Calculated properties

r2SCAN meta-GGA gives the CaBe2As2(10-11) surface (No. 164) (outermost layer Be, subsurface As) an average surface stress (fxx + fyy)/2 (positive in tension) of 0.6 N/m.
HSE06+SOC gives electrons in HfNiSi (No. 62) a 300 K Seebeck coefficient when doped to 1e+18 carriers per cubic centimeter of -30 μV/K, a 300 K Seebeck coefficient when doped to 1e+19 carriers per cubic centimeter of -30 μV/K, a 300 K Seebeck coefficient when doped to 1e+20 carriers per cubic centimeter of -29 μV/K and a 300 K Seebeck coefficient when doped to 1e+21 carriers per cubic centimeter of -46 μV/K.
PET-OMAD-S (machine-learned potential) gives Rb3AuSeS (No. 161) a Voigt–Reuss–Hill shear modulus of 7.39 GPa, an E_VRH of 19.40 GPa, an elastic stiffness coefficient c11 of 26.41 GPa, an elastic stiffness coefficient c12 of 12.95 GPa, an elastic stiffness coefficient c13 of 11.49 GPa and an elastic stiffness coefficient c33 of 30.85 GPa.
r2SCAN+rVV10 predicts that the 237Np Mössbauer spectrum of KBaNpS4 (No. 107) has a Np isomer shift relative to NpAl2 of -23 mm/s.
r2SCAN meta-GGA gives the Nb2RuPtSn2(001) surface (No. 122) (outermost layer a half-occupied layer of RuPt, subsurface Nb2Sn2) an E_vac − EF of 4.0 eV.
r2SCAN with HSE06 band edges gives Sn substituting for In (Sn_{In}) in InGa7As8 (No. 216) (remark: further charges may be stable) a (+/0) CTL below the CBM of 0.00 eV.
r2SCAN meta-GGA gives MgZrPd2Zn2 (No. 164) a shortest Pd–Zn distance of 2.53 angstrom, a shortest Mg–Pd distance of 2.90 angstrom and a shortest Zr–Zn distance of 2.97 angstrom.
r2SCAN meta-GGA gives CuMn2O6 (P-31m) a T_Curie of 568 K and a bandwidth of the spin-wave dispersion of 281 meV.
HSE06 hybrid DFT predicts that Pb4GeTe5 (No. 166) has a computed VBM–CBM gap of 1.0 eV.
r2SCAN meta-GGA predicts that ZrNiZn4 (Pmma) has a L* (CIELAB colour) of 77, an a* value of 0.00, a color parameter b* of -2 and a metric chroma C*ab of 2.
r2SCAN+rVV10 shifted to the HSE06 gap gives Nb2S2IBr (Imm2) a n (E ∥ a, λ = 589 nm) of 4.57, a n (E ∥ b, λ = 589 nm) of 2.88 and a real part of the refractive index for E ∥ c at 589 nm of 2.90.
the study of a defect (r2SCAN+rVV10, against HSE06's band edges) gives a H interstitial (H_{i}) in PdW4Mo3S14 (No. 146) a formation energy of the defect with the Fermi level at mid-gap, under growth conditions that favour it of 1.84 eV.
r2SCAN meta-GGA predicts that Ti5IrPt4 (No. 123) has a partial DOS of Ti 3d states at EF per eV and Ti atom of 0.90, a partial DOS of Ir 5d states at EF per eV and Ir atom of 0.27 and a partial DOS of Pt 5d states at EF per eV and Pt atom of 0.21.
B3PW91 gives gallium monosulfide (No. 166) (+1.2% uniaxial strain along [11-20]) a computed VBM–CBM gap of 2.8 eV. As measured, GaS (3-layer polytype, R-3m) has a band gap of 2.55 eV (film, room-temperature photoluminescence).
r2SCAN meta-GGA gives Ti5Al (P-62m) a L* (CIELAB colour) of 80, an a* value of 1, a color parameter b* of 0.00 and a metric chroma C*ab of 1.
r2SCAN meta-GGA predicts that Nb4WMn5 (No. 123) has a L* (CIELAB colour) of 83, an a* value of 1, a color parameter b* of 2 and a metric chroma C*ab of 2.